Simulation summary

ScCo₃C [Pm-3m, No. 221], non-spin-polarized; r²SCAN; average volume per atom: 10.8 Å3/atom
RaPdH2 [P4/mbm]; r²SCAN; E_form: -0.51 eV per atom
zinc-blende BP [F-43m], -3% uniaxial strain along [111], other dimensions held; TPSS; computed band-gap energy: 1.07 eV; vs observed: unstrained BP (adamantine, F-43m): band gap = 2.0 eV (300 K)
rocksalt magnesium monosulfide [Fm-3m, No. 225]; r2SCAN+rVV10; E_form: -1.70 eV per atom; vs observed: formation enthalpy = -82.2 kcal/mol, or -1.78 eV/atom (marked doubtful in source)
In2GaAlSb4 [P-42m]; PET-OMAD-S (machine-learned potential); G_VRH: 23.22 GPa; VRH-averaged elastic modulus E: 59.20 GPa; C11: 63.74 GPa; C12: 33.03 GPa; C13: 33.98 GPa; C33: 65.21 GPa
BaAlGeH [P3m1, No. 156], P = 4 GPa; PBE+D3(BJ); frequency of the lowest Γ-point optical mode (negative values denote imaginary frequencies): 123.8 cm-1
CaSnS₂ [Pmmn, No. 59]; vdW-DF-cx; density: 3.92 g cm⁻³
LiCaSb [P4/nmm, No. 129]; PBE; E_form: -0.94 eV per atom
LiPtSb [F-43m, No. 216]; r2SCAN+rVV10; density: 9.41 g cm⁻³; atomization energy per atom: 4.14 eV per atom; N(E_F): 0.44 per eV per atom
rocksalt columbium carbide, ε_biax = +1.6% in the (111) plane; PBEsol; frequency of the lowest Γ-point optical mode (negative values denote imaginary frequencies): 518.1 cm-1; 300 K lattice-scattering resistivity in the basal plane: 20.92 uOhm cm; ρ_c (phonon-limited, 300 K): 19.42 uOhm cm; dimensionless electron–phonon coupling λ_el-ph: 0.866; electron mean free path at room temperature: 3.650 nm; vs observed: unstrained NbC (Fm-3m): resistivity = 35 μΩ cm (295 K, handbook value), resistivity = 19 μΩ cm; unstrained NbC (NaCl type, Fm-3m): electron–phonon coupling constant = 0.7 (by McMillan's formula, derived from measured Tc and Debye temperature)
NbKrBr₅ [P-1, No. 2]; r2SCAN+rVV10; density: 4.22 g cm⁻³; formation energy ΔE_cp relative to the most competing phases: 8 meV/atom; atomization energy per atom: 2.90 eV per atom
NaH [F-43m]; r²SCAN; max. k_t²: 9.6 %; maximum longitudinal piezoelectric coefficient d_33: 16.0 pC/N; piezoelectric coefficient e_33 along the direction of its maximum: 0.44 C m⁻²; largest transverse piezoelectric stress coefficient e31,f of a film clamped in plane: 0.38 C m⁻²; maximum longitudinal piezoelectric voltage coefficient: 263.4 mV m/N; highest thin-film figure of merit for energy harvesting (e31,f²/ε): 2.9 GPa
Na₄IF₃ [Pm-3m, No. 221]; PBEsol; density: 2.892 g cm⁻³; mean nearest-neighbour distance: 2.705 angstrom; unit cell dimension a: 5.410 angstrom; mean nearest-neighbour (NN) distance of iodine for a coordination number of 6: 2.705 angstrom; mean nearest-neighbour (NN) distance of fluorine for a coordination number of 6: 2.705 angstrom
ordered Mg₀.₅Zn₀.₅Se [P3m1, No. 156], ε_biax = -1.5% in the (0001) plane; PBE; reciprocal of the direction-averaged inverse hole effective mass: 0.347 m_0
LiTcNiSi [F-43m, No. 216]; r²SCAN (remark: the magnetic order is undecided); net magnetization: 0.09 μB/atom
MgSnO₂ [P4mm, No. 99]; r2SCAN+D3(BJ) (remark: doubtful); reciprocal of the direction-averaged inverse hole effective mass: 2.820 m_0
BeWO₄ (beryllium tungstate) [F-43m, No. 216]; HSE03; computed minimum direct energy gap: 6.075 eV
Sr4SnS5 [I4/m]; r2SCAN+rVV10; m_e*: 0.26 m_0
GeSb₂Se₄ [R3m, No. 160], freestanding sheet, 1 ML; rev-vdW-DF2; cleavage energy: 0.38 J m⁻²
Mn₂CrCl₆ [P4₂/mnm, No. 136]; r2SCAN+U; average volume per atom: 23.1 Å3/atom
IBrCl [P21/c]; r2SCAN+rVV10; density: 4.06 g cm⁻³; formation energy ΔE_cp relative to the most competing phases: 48 meV/atom; atomization energy per atom: 1.56 eV per atom
CsI2Br [R3m]; at 0 K, r2SCAN+rVV10; maximum clamped Pockels coefficient r^S: 6.58 pm/V; constant-strain EO figure of merit n³r in the most favorable direction: 53.2 pm/V; maximum ratio of clamped n³r to the dielectric constant in the field direction: 9.28 pm/V
ordered Mg₀.₅Zn₀.₅O [P3m1, No. 156], ε_biax = -1.5% in the (0001) plane; PBEsol; bulk modulus B: 141 GPa
RaBaSn₂O₆ [Fm-3m, No. 225]; r²SCAN; ion-clamped dielectric constant (r²SCAN): 4.50
hexagonal diamond elemental silicon, ε_biax = +3% in the (0001) plane; GW (G₀W₀@PBE); computed band-gap energy: 0.90 eV; vs observed: unstrained Si (4H, P63/mmc): optical gap = 1.2 eV (single crystal)
ZnO [F-43m]; PBEsol; average κ_L at room temperature: 52.39 W m⁻¹ K⁻¹; directionally averaged lattice thermal conductivity at room temperature without isotope scattering: 58.86 W m⁻¹ K⁻¹; vs observed: ZnO (wurtzite, P63mc): thermal conductivity = 0.54 W/(cm K), or 54 W/(m K) (300 K)
YNi2B2C [I4/mmm], -2% biaxial strain in the (001) plane; PBEsol; c-axis resistivity–mean free path product: 9.714 10⁻¹⁶ Ω m²; strain energy: 8.697 meV/atom; mean in-plane stress (negative in compression): -7.053 GPa
In₂Se₂S [I4₁/amd, No. 141]; r2SCAN+rVV10; net magnetization: 0.00 μB/atom
Cs2LiBiBr6 [P-3m1], temperature: 300, bands: hse06, carriers: holes, doping: 19; phonons at Γ and the response to a field (r2SCAN+rVV10); relative permittivity ε_r (static, AMSET input): 9.4; effective polar optical phonon energy: 15 meV
OsSe₂ (osmium diselenide) [Pnnm, No. 58]; PBEsol (remark: without LO-TO splitting); maximum zone-center phonon frequency (no LO-TO splitting): 309 cm-1
NaTaO₃ (sodium metatantalate) [R-3, No. 148]; r²SCAN (remark: without LO-TO splitting); maximum zone-center phonon frequency (no LO-TO splitting): 797 cm-1
LaGe₂O₅F [Cm, No. 8]; r²SCAN; E_form: -2.57 eV per atom